Simulation summary

formula  symmetry  case  method  remark  result  lab value
In₄Au₂CaSr  Amm2, No. 38  -  r2SCAN meta-GGA  -  shortest Au–In bond length 2.85 angstrom; shortest Ca–Au bond length 3.15 angstrom; shortest Sr–Au bond length 3.16 angstrom  -
AsSeI  P21/c  -  r²SCAN+rVV10  -  conduction-band density-of-states effective mass 0.88 m0; effective conduction band density of states (300 K) 2.1e+19 cm⁻³; gap to the next-higher conduction band 0.00 eV; mh 2.1 m0; m*_DOS,h 3.4 m0; NV (300 K) 1.6e+20 cm⁻³  -
CaSrF₄  P4/mmm, No. 123  -  HSE06 hybrid DFT  -  calculated bandgap energy 9.05 eV  -
ZnCsPO₄  Pnma, No. 62  -  r2SCAN meta-GGA  -  cell volume per atom 16.9 Å³/atom  volume 16.92 Å³/atom (diffraction)
Pd₄NbZr₅  P4/mmm, No. 123  -  r2SCAN meta-GGA  -  Js 0.023 T; spin polarization ratio at the Fermi level 0.0 %  -
PbAgK₂F₈  P1̄, No. 2  -  r²SCAN shifted to the HSE06 gap  -  photon energy at which the direct absorption coefficient reaches 1 μm⁻¹ 3.68 eV; calculated absorption edge offset above Eg 0.90 eV; photon energy at which the direct absorption coefficient reaches 10 μm⁻¹ 5.00 eV; direct absorption coefficient at 589 nm 0.00 per μm; η_max of an ideal 0.5 μm thick solar cell (direct transitions only) 0.2 %  -
SnGe₄O₉  C2, No. 5  p-type carriers  HSE06+SOC  -  S at carrier concentration 1e+18 cm⁻³ and T = 900 K 815 μV/K; S at carrier concentration 1e+19 cm⁻³ and T = 900 K 616 μV/K; S at carrier concentration 1e+20 cm⁻³ and T = 900 K 418 μV/K; S at carrier concentration 1e+21 cm⁻³ and T = 900 K 217 μV/K  -
InNi₃  I4/mmm, No. 139  -  r2SCAN meta-GGA  -  CIELAB lightness L* 82; CIELAB a* 1; CIE b* 10; CIELAB chroma C* 10  -
RbICl₂  R3̄m, No. 166  -  PET-OMat-S (machine-learned potential)  -  bulk elastic modulus 9 GPa  -
ZnCaBaP₂  Cmc2₁, No. 36  -  r²SCAN+rVV10  -  rms displacement of Zn along the a axis at 298 K 0.091 angstrom; √⟨u_b²⟩ of Zn at 298 K 0.119 angstrom; root-mean-square displacement of zinc along the c axis at 298 K 0.107 angstrom; rms displacement of P along the a axis at 298 K 0.087 angstrom; √⟨u_b²⟩ of P at 298 K 0.110 angstrom; root-mean-square displacement of phosphorus along the c axis at 298 K 0.102 angstrom  -
H4PbPCl3  R3  -  DFT-LDA  -  calculated smallest direct gap 1.607 eV  -
PbCdYb₂  Fm3̄m, No. 225  -  r2SCAN meta-GGA  -  density of states at the Fermi energy 0.47 per eV per atom  -
AgHf  P2₁/m, No. 11  cell parameters taken from HfPd  vdW-DF2  -  electronic density of states near the Fermi level (within about 0.2 eV) 1.120 states/eV per atom; average Fermi velocity 2.489 10⁵ m/s  -
rutile VO₂  P4₂/mnm, No. 136  -1.5% strain applied along the [110] axis  r2SCAN meta-GGA  -  unit cell dimension a 4.505 angstrom; lattice constant c 2.845 angstrom; theoretical density 4.771 g/cm3; ⟨dNN⟩ 1.905 angstrom; minimum distance from O to its nearest neighbors 1.898 angstrom; longest O–X distance (X = first-shell neighbor) 1.927 angstrom  unstrained VO2 (VO2 (R), rutile, P42/mnm): a = 4.53, c = 2.869 Å (polycrystal); unstrained VO2 (tetragonal, P42/mnm): density 4.65 g/cm³ (theoretical density)
AcAgTeSe  R-3m  -  r²SCAN+rVV10  -  splitting of the top two valence bands 0.00 eV  -
Cr₂LiCs₃Cl₉  C2/m, No. 12  -  r²SCAN+U+rVV10  -  total magnetic moment per atom 0.47 μ_B/atom  -
Ca₂Ba₂OSe₂F₂  I4/mmm, No. 139  -  r2SCAN meta-GGA  -  electron occupation of the 5p subshell per barium atom 6.0; centre of gravity of the occupied Ba 5p states with respect to the top of the valence band -11.72 eV; electron occupation of the 2p subshell per oxygen atom 5.4; centre of gravity of the occupied O 2p states with respect to the top of the valence band -1.52 eV; electron occupation of the 4p subshell per selenium atom 5.4; centre of gravity of the occupied Se 4p states with respect to the top of the valence band -0.93 eV  -
In₃TiSc₁₂  P4/mmm, No. 123  -  r2SCAN meta-GGA  -  number of electrons outside the atoms per formula unit 0.62  -
Ti2Pd3  Cmcm  -  r2SCAN meta-GGA  -  one-dimensional r.m.s. amplitude of vibration of titanium atoms at 298 K 0.079 angstrom; one-dimensional r.m.s. amplitude of vibration of palladium atoms at 298 K 0.090 angstrom  -
PtOF2  Cmc21  -  r²SCAN+rVV10  -  cell volume per atom 11.7 Å³/atom  -
ZrMg₂O₃  P31m, No. 157  -  r2SCAN meta-GGA  -  theoretical density 4.89 g/cm3; E_hull (compound itself excluded from the hull) 107 meV atom⁻¹; cohesive energy of the solid 5.78 eV atom⁻¹; DOS(EF) 0.06 per eV per atom  -
Zr2Se3  C2/m  -  r2SCAN meta-GGA  -  reflectance dip wavelength 540 nm; R_min at the reflectivity dip 21 %  -
InAlPSb  R3m  +2.4% uniaxial strain along [1-100]  DFT (PBEsol)  doubtful: differences from other cells or methods may come from unequal k-meshes, smearings or other settings  lowest optical phonon frequency at Γ (imaginary shown as negative) 30.12 cm⁻¹  -
demicheleite-(I) (BiSI)  Pnma  at 600 K  r²SCAN+rVV10  -  frequency at 50% cumulative lattice thermal conductivity 33 cm⁻¹; frequency at 90% cumulative lattice thermal conductivity 99 cm⁻¹  -
polar orthorhombic HfO₂  Pca2₁, No. 29  Al_Hf–Al_Hf  PBE0  -  pairing energy for Al_Hf (q = -1) + Al_Hf (q = -1) -> (Al_Hf–Al_Hf) (q = -2) (isolated defects minus complex) 0.14 eV  -
ZnRu₅Zr₂Si₂  P4/mbm, No. 127  -  r2SCAN meta-GGA  -  principal EFG component Vzz at the Zr site -5.04 ×10²¹ V/m²; EFG asymmetry parameter η at the Zr site 0.35; Zr quadrupolar coupling constant CQ (absolute value) 21.5 MHz; highest Zr NQR frequency 6.29 MHz; principal EFG component Vzz at the Zn site 1.36 ×10²¹ V/m²; EFG asymmetry parameter η at the Zn site 0.00  -
FeSb₂  Pnnm, No. 58  -  r²SCAN+SOC  -  spin part of the magnetisation 0.07 T  -
TaSrCsO₄  P2₁/m, No. 11  -  r2SCAN meta-GGA  -  calculated bandgap energy 4.71 eV  -
RbIn₃Cr₂O₁₄H₆  R3̄m, No. 166  -  r2SCAN meta-GGA  -  cell volume per atom 12.3 Å³/atom  -
gallium occupying the silicon site at the interface of CaF₂ grown on (111)-oriented silicon  -  2D concentration of 1.95×10¹⁴ atoms per cm²  HSE06 hybrid DFT  a nearly equal site gives another shift; includes band bending; this method puts another site lower; an idealized interface; this method failed its lab check  ΔV_dopant (electron energy, CaF₂ − Si) 0.44 eV  -
ZnSr₂SbAs  Cmc2₁, No. 36  -  r²SCAN+rVV10 and r²SCAN  -  elastic modulus c11 91.2 GPa; elastic modulus c12 29.7 GPa; elastic modulus c13 30.6 GPa; elastic modulus c22 70.5 GPa; elastic modulus c23 25.4 GPa; elastic modulus c33 68.4 GPa  -
SnInCu₂Ni₂  P6̄m2, No. 187  -  DFT (PBEsol)  without LO-TO splitting  highest-frequency Γ mode without LO–TO splitting 234 cm⁻¹  -